DFT results

Mn-Ni-Al compound MnNiAl<sub>12</sub> (space group Amm2, #38); r²SCAN; slope of ln(magnetic moment) vs. ln(volume) 5.47; bulk modulus 99.4 GPa
amorphous La<sub>2</sub>O<sub>3</sub>, nickel on the lanthanum site (NiLa), averaged over sites; HSE06 (remark: this method failed its lab check; a learned potential made the glass); effective Hubbard U in charge state -1 1.91 eV
Y<sub>2</sub>BeO<sub>4</sub> (yttrium beryllium oxide) (space group Pnma, #62); r²SCAN; cell volume per atom 13.0 Å^3/atom [experiment: volume 12.98 Å³/atom (diffraction)]
C<sub>2</sub>GaHf<sub>4</sub>Te (space group P-6m2, #187); r²SCAN (remark: metallic, and in good metals electrons carry most of the heat); Pugh's ratio B/G 1.40; longitudinal sound velocity 5.01 km s⁻¹; v<sub>t</sub> 3.03 km s⁻¹; average speed of sound 3.35 km s⁻¹; Debye temperature 389 K; κ<sub>L</sub>,min 0.94 W/mK
Ba2ZnAsP (space group Ima2); GGA-PBEsol; cell volume per atom 28.5 Å^3/atom
Au-In-Bi compound Au<sub>3</sub>InBi<sub>2</sub> (space group Cmcm, #63); r2SCAN+rVV10; E<sub>f</sub> -0.09 eV/atom
In(101)/rhombohedral trifluoride-type AlF<sub>3</sub>(01−12); r2SCAN+rVV10 (remark: this method failed a lab check: a work of adhesion's change between two substrates); reversible work per unit area to separate the interface into two free surfaces 0.25 J/m2; work of adhesion (lesser of the work of separation and twice the metal surface energy) 0.25 J/m2; contact angle 122 deg
Sc-Pt-Cu compound ScPtCu<sub>4</sub> (space group F-43m, #216); r²SCAN; bulk modulus K 162 GPa
ordered Hf<sub>0.5</sub>Zr<sub>2.5</sub>C<sub>2</sub> (space group C2/m, #12); r²SCAN; density of states at the Fermi level with spin-orbit coupling 0.42 per eV per atom; binding energy per atom relative to free atoms (SOC included) 7.27 eV/atom
NaHgAs (sodium mercury arsenide) (space group P-62m, #189); G₀W₀@HSE06 with spin-orbit coupling; signed inversion gap at the G0W0 level (negative when bands are inverted) -0.88 eV; G₀W₀ margin of the topological class 0.25 eV; lasting inversion energy from one-shot GW 0.00 eV
LuNiGe3 (space group Cmmm); r²SCAN; average QTAIM charge of Lu 1.66 e; average QTAIM charge of Ni -0.58 e; average QTAIM charge of Ge -0.36 e
Ti-Mo-Al compound TiMoAl<sub>6</sub> (space group P4/mmm, #123); r²SCAN; CIE L* 76; CIELAB a* (+ red, − green) 0.00; b* coordinate in CIELAB colour space -5; CIE 1976 a,b chroma 5
CaBi<sub>2</sub>MnO<sub>6</sub> (calcium bismuth manganese oxide) (space group R3, #146); r2SCAN+U (remark: without LO-TO splitting); highest-frequency Γ mode without LO–TO splitting 660 1/cm
Ag<sub>2</sub>O<sub>2</sub>PtSe<sub>2</sub>Sr<sub>2</sub> (space group I4/mmm, #139); r²SCAN; DOS within ~0.2 eV of E<sub>F</sub> 0.333 states/eV per atom
PaTlS3 (space group R-3); r2SCAN+rVV10 shifted to the HSE06 gap; ordinary index n<sub>o</sub> at 589 nm (E ⊥ c) 3.03; n<sub>c</sub>(589 nm) 2.85
Zr<sub>3</sub>Te (zirconium telluride) (space group P4<sub>2</sub>/n, #86); r²SCAN; electric field gradient (EFG) V<sub>zz</sub> at tellurium nuclei 3.36 ×10²¹ V/m²; asymmetry parameter η of the Te EFG tensor 0.92
Hf8AgZn3 (space group P4/mmm); r²SCAN; average QTAIM charge of Ag -1.19 e; average QTAIM charge of Zn -1.15 e
R3m MoS<sub>2</sub>(0001)/Fm-3m ZrO<sub>2</sub>(111); r2SCAN+rVV10; work per unit area to separate the interface into two free surfaces 0.355 J/m2; minimum interfacial distance 3.05 Å; interface dipole barrier 0.0778 eV
ScRu2Be2 (space group P4/mbm); r²SCAN; cell volume per atom 12.3 Å^3/atom
Ta<sub>4</sub>CoAs (tantalum cobalt arsenide) (space group I422, #97); r²SCAN; density of states at the Fermi level with spin-orbit coupling 0.32 per eV per atom
YAuSi (yttrium gold silicide) (space group Immm, #71); r²SCAN; interband part of Im ε(ω) at a photon energy of 3 eV 9.7; interband part of Im ε(ω) at a photon energy of 5 eV 9.3
Sc-Ru-Rh compound Sc<sub>4</sub>Ru<sub>3</sub>Rh (space group I4/mmm, #139); r²SCAN; plasma energy ħω_p 6.45 eV; rms electron group velocity at E<sub>F</sub> 6.98 ×10⁵ m/s; resistivity–mean free path product (ρλ) 8.60 ×10⁻¹⁶ Ω m²; ω<sub>p</sub>,min 6.21 eV; largest principal plasma frequency 6.57 eV; product of resistivity and electron mean free path along the most favourable axis 8.32 ×10⁻¹⁶ Ω m²
Cr-Mn-Pd compound CrMnPd<sub>14</sub> (space group P4/mmm, #123); r²SCAN; cell volume per atom 14.8 Å^3/atom
Ag<sub>2</sub>In<sub>2</sub>Li<sub>2</sub>ScY (space group P-4m2, #115); r²SCAN; electric field gradient (EFG) V<sub>zz</sub> at lithium nuclei 0.00 ×10²¹ V/m²; electric field gradient (EFG) V<sub>zz</sub> at yttrium nuclei -0.23 ×10²¹ V/m²; asymmetry parameter η of the Y EFG tensor 0.00; electric field gradient (EFG) V<sub>zz</sub> at scandium nuclei 0.23 ×10²¹ V/m²; asymmetry parameter η of the Sc EFG tensor 0.00; Sc NQCC (absolute value) 1.21 MHz
magnesium germanium nitride (MgGeN<sub>2</sub>) (space group Cm, #8), hydrogen interstitial (H<sub>i</sub>), at the chemical potential limit most favorable to the defect; r2SCAN with HSE06 band edges; E<sub>f</sub>(q = +1, E<sub>F</sub> = E<sub>VBM</sub>) -0.43 eV; E<sub>f</sub>(q = -1, E<sub>F</sub> = E<sub>VBM</sub>) 4.36 eV
Na2S4O6·2H2O (space group C2); r²SCAN (remark: signs depend on the cell's orientation); lattice contribution to the linear electro-optic coefficient r<sub>43</sub> 2.27 pm/V; lattice contribution to the linear electro-optic coefficient r<sub>63</sub> -1.06 pm/V; lattice contribution to the linear electro-optic coefficient r<sub>41</sub> -0.98 pm/V; lattice contribution to the linear electro-optic coefficient r<sub>12</sub> -0.69 pm/V; lattice contribution to the linear electro-optic coefficient r<sub>32</sub> 0.36 pm/V; lattice contribution to the linear electro-optic coefficient r<sub>61</sub> 0.33 pm/V
Ba<sub>3</sub>Ge<sub>2</sub>N<sub>2</sub> (space group P2<sub>1</sub>/m, #11); r2SCAN + spin-orbit coupling (remark: The undoped crystal's own electrons and holes change the coefficient by 10 μV/K or more up to 10²¹ per cm³ at 300 K, up to 10²¹ at 600 K and up to 10²¹ at 900 K, and the second set's often at heavier doping and lower temperature too. Those values, of which some even have their sign reversed, hang on the overlap, and on giving electrons and holes the same relaxation time. r2SCAN can close a real gap. HSE06 gives these bands no gap); electrical conductivity divided by relaxation time (undoped, third-best conducting axis, 300 K) 2.9 ×10¹⁸ per Ω m s; electrical conductivity divided by relaxation time (undoped, third-best conducting axis, 600 K) 2.9 ×10¹⁸ per Ω m s; electrical conductivity divided by relaxation time (undoped, third-best conducting axis, 900 K) 2.9 ×10¹⁸ per Ω m s
Ga-Al-Sn compound Ga<sub>6</sub>AlSn (space group P4/mmm, #123), 119Sn Mössbauer resonance; r²SCAN; Sn isomer shift relative to CaSnO<sub>3</sub> or SnO<sub>2</sub> 2.63 mm/s; tin quadrupole splitting Δ -1.14 mm/s; electric field gradient (EFG) V<sub>zz</sub> at tin nuclei 13.7 ×10²¹ V/m²; asymmetry parameter η of the Sn EFG tensor 0.00
Ba<sub>3</sub>Cu<sub>2</sub>O<sub>5</sub>S<sub>2</sub>Sc<sub>2</sub> (space group I4/mmm, #139); r²SCAN; root-mean-square displacement of Ba along one axis at 298 K 0.086 Å; root-mean-square displacement of Cu along one axis at 298 K 0.156 Å; root-mean-square displacement of Sc along one axis at 298 K 0.068 Å; root-mean-square displacement of O along one axis at 298 K 0.094 Å; root-mean-square displacement of S along one axis at 298 K 0.100 Å
KAlSe2 (space group I-42d), at 8 GPa; HSE06; calculated band-gap energy 3.83 eV
Ca<sub>2</sub>Rh<sub>2</sub>As (calcium rhodium arsenide) (space group C2/c, #15); r²SCAN; calculated band-gap energy 0.00 eV
AgSbTe (space group C2/m, #12); r2SCAN+rVV10; R(450 nm) 61 %; R(550 nm) 60 %; R(633 nm) 60 %; R(650 nm) 60 %